Calculated properties

When Cr₂VO₅ (chromium vanadium oxide) in I4₁/amd is calculated with r²SCAN+U, the K0 is 183 GPa.
We ran r²SCAN on Ta₄NbC₄ (tantalum niobium carbide) in I4/m and found that its C16 is 34.5 GPa.
We ran r²SCAN on Co₂CrS₄ (cobalt chromium sulfide) in Imma and found that its effective mass of holes in the b direction is 0.32 m_e and its effective mass of holes in the a direction is 0.65 m_e.
When MgICl in P2₁/m is calculated with r²SCAN+rVV10, the effective mass of electrons at an angle of 3° to the normal of the ab plane is 0.44 m_e and the effective mass of electrons in the plane perpendicular to that direction is 0.34 m_e.
When Ba2Sc2Ge2O in I4/mmm is calculated with r²SCAN+rVV10, the formation energy per atom is -1.58 eV/atom.
We ran r²SCAN with spin–orbit coupling on p-type conduction in X1-Lu₂SiO₅ (remark: The holes are so heavy that they may hop rather than move in bands, which the calculation assumes) and found that its maximum power factor divided by relaxation time at room temperature is 9.1 ×10¹⁰ W/(m K² s), its maximum power factor divided by relaxation time at 600 K is 9.1 ×10¹⁰ W/(m K² s) and its maximum power factor divided by relaxation time at 900 K is 8.2 ×10¹⁰ W/(m K² s).
When LaFeHf₂N₄ (lanthanum iron hafnium nitride) in Cmcm is calculated with r²SCAN, the maximum integrated spin magnetization within an atomic sphere is 2.16 Bohr magnetons.
When CdGeAsSb in Cc is calculated with HSE, the calculated bandgap is 0.30 eV.
When CsVI₃ (cesium vanadium iodide) in P6₃/mmc is calculated with r²SCAN+U+rVV10, the bandgap pressure coefficient αP is -51.9 meV/GPa, the calculated ∂Eg/∂(ln V) is 0.85 eV, the calculated dE_g^dir/d ln V is 0.86 eV, the fractional change in magnetic moment per fractional change in volume is 0.07 and the bulk modulus is 16.5 GPa.
When the Ag-Sn-Bi compound AgSnBi in Cm is calculated with GGA-PBEsol, the DOS within ~0.2 eV of EF is 0.317 states/eV per atom and the Fermi velocity averaged over the Fermi surface is 5.999 10⁵ m/s.
When Ba₃Ag₂S₄ (barium silver sulfide) in C2/m (calculated at 300 K) is calculated with r²SCAN+rVV10, the phonon frequency below which 50% of the heat is carried is 33 1/cm and the phonon frequency below which 90% of the heat is carried is 109 1/cm.
When RbBi₄S₆ (rubidium bismuth sulfide) in Cmcm is calculated with r²SCAN+rVV10, the mean Rb Bader volume is 25.9 Å3, the mean Bi Bader volume is 23.5 Å3 and the mean S Bader volume is 29.3 Å3.
When Y₂Mn₃Sb₃O₁₄ in C2/m is calculated with r²SCAN+U, the NV (300 K) is 9.2e+19 cm⁻³, the VB1–VB2 splitting in the spin channel of the VBM is 0.30 eV and the splitting between the highest spin-up and highest spin-down valence states is 0.46 eV.
We ran r²SCAN on alpha-Sn₂P₂O₇ and found that its P–O nearest-neighbor distance is 1.51 Å and its Sn–O nearest-neighbor distance is 2.11 Å.
When the Ni-Zn compound Ni₄Zn₅ in I4/mmm is calculated with r²SCAN, the shear modulus is 58.9 GPa, the tensile modulus is 157 GPa, the Poisson's ratio ν is 0.33, the density ρ is 8.73 g cm⁻³, the bulk modulus is 157 GPa and the universal anisotropy factor AU is 1.6.
We ran r²SCAN+U on MgMn₂GaO₆ (magnesium manganese gallium oxide) in P1 and found that its mean Mg Bader volume is 4.6 Å3, its mean Mn Bader volume is 7.3 Å3, its mean Ga Bader volume is 7.1 Å3 and its mean O Bader volume is 11.9 Å3.
When an In2Se3-oct/WTe₂ heterobilayer is calculated with r²SCAN+rVV10 with HSE06 band edges (remark: unreliable, as it has next to no gap), the conduction band offset ΔEc (positive if lower in WTe₂) is -1.06 eV.
When AgMnAtO₆ in P312 is calculated with r²SCAN, the DOS at the Fermi level (SOC included) is 0.17 per eV per atom.
When CuHg₂AlTe₄ (copper mercury aluminum telluride) in Cm is calculated with GGA-PBEsol, the formation energy per atom is -0.18 eV/atom.
We ran r²SCAN on the Ti-Pd-Bi compound TiPd₁₂Bi₃ in P4/mmm and found that its reflectance at 450 nm is 62 %, its reflectance at 550 nm is 65 %, its reflectance at 633 nm is 63 % and its reflectance at 650 nm is 62 %.
We ran r²SCAN+rVV10 on TiSn₂O₆ (titanium tin oxide) in P3̄1m and found that its calculated min. direct gap is 3.025 eV.
We ran r²SCAN on a neutral Zr monovacancy (VZr) in Hf₁₂ZrN₇ (hafnium zirconium nitride) in R3̄ (Zr-rich regime) and found that its defect formation energy is 3.74 eV.
When ZrSi4C5 in I-4 (on the lattice of TiSi4C5) is calculated with vdW-DF3-opt1, the calculated bandgap is 1.79 eV.
We ran r²SCAN on a neutral Cu vacancy in RbCuO in I4/mmm (Cu-rich) and found that its defect formation energy is 1.41 eV.
We ran r²SCAN on FeRhSe₄ (iron rhodium selenide) in P2₁/c and found that its net magnetization is 0.00 μB/atom.
When electrons in the conduction band of AuScSnTe₃ (gold scandium tin telluride) in P2₁/m is calculated with HSE06 with spin–orbit coupling, the S at carrier concentration 1e+18 cm⁻³ and T = 300 K is -478 μV K⁻¹, the S at carrier concentration 1e+19 cm⁻³ and T = 300 K is -285 μV K⁻¹, the S at carrier concentration 1e+20 cm⁻³ and T = 300 K is -131 μV K⁻¹ and the S at carrier concentration 1e+21 cm⁻³ and T = 300 K is -52 μV K⁻¹.
We ran r²SCAN on Si in Ia3̄ (remark: without LO-TO splitting) and found that its highest Γ-point phonon frequency is 462 1/cm. Measurements on Si (Fd-3m) find a highest zone-centre phonon of 520.9 cm⁻¹ (Raman).
We ran GGA-PBEsol on Cu₄SnSiS₆ in Cm and found that its softest optical mode frequency at q = 0 (negative if unstable) is 59.63 1/cm.
When Ba₂LaNbO₆ (barium lanthanum niobium oxide) in C2/m is calculated with B1WC, the calculated bandgap is 4.51 eV.
When Ba₂VS₄ (barium vanadium sulfide) in P2₁/m is calculated with r²SCAN+U+rVV10 and HSE06, the largest ωLO among the polar modes is 489 1/cm.
We ran r²SCAN on the Zr-Au-In compound Zr₆AuIn in Pm3̄ and found that its interband ε2 at 3 eV is 9.9 and its interband ε2 at 5 eV is 6.7.
We ran r²SCAN on the 119Sn Mössbauer spectrum of Sr-Zn-Sn compound Sr₂Zn₅Sn₃ in P4mm and found that its average Mössbauer isomer shift (IS) referenced to CaSnO₃ or SnO₂ is 1.90 mm/s.